Sc4CuAu2Zn in R-3m
functional: r2SCAN
nearest neighbours (Sc–Cu): 2.83 Å
nearest neighbours (Sc–Au): 2.86 Å
nearest neighbours (Sc–Zn): 2.91 Å

K3TeO3F3 in R3, +3% biaxial strain in the (0001) plane, other dimensions held
functional: HSE06+BSE
binding energy of the lowest direct exciton: 2.658 eV
energy of the lowest bright exciton: 2.877 eV

CaSO4 in P6422
functional: r2SCAN
bulk modulus: 66 GPa
observed: CaSO4 (Cmcm): bulk modulus 54.9 GPa (295 K, Voigt-Reuss-Hill average of measured elastic constants)

Zn2GaPN4 in I-4, holes
functional: r2SCAN + SOC
Seebeck coefficient at 600 K (doping 1e+18 per cm³): 737 μV/K
Seebeck coefficient at 600 K (doping 1e+19 per cm³): 539 μV/K
Seebeck coefficient at 600 K (doping 1e+20 per cm³): 344 μV/K
Seebeck coefficient at 600 K (doping 1e+21 per cm³): 171 μV/K

trigonal Ba3O2S(10-11) surface in P-3m1, half a layer of Ba termination above O, Ba and S, from the bulk band edges
functional: r2SCAN
surface electron affinity: 1.18 eV

orthorhombic Sr2Ru2GeN in Immm
functional: r2SCAN
energy of formation: -0.50 eV/atom

monoclinic CuOsBr6 in C2/m
functional: r2SCAN+rVV10
hole mass (along c): 1.9 m_e
hole mass (along b): 4.1 m_e
hole mass (normal to the bc plane): 7.6 m_e

tetragonal Rb2YH5 in I4mm
functional: PBEsol
lowest optical phonon at the zone centre (negative if imaginary): -137.6 cm⁻¹
mean electronic relative permittivity: 2.197
long-wavelength refractive index (mean over directions): 1.482
birefringence (extraordinary less ordinary index): -0.061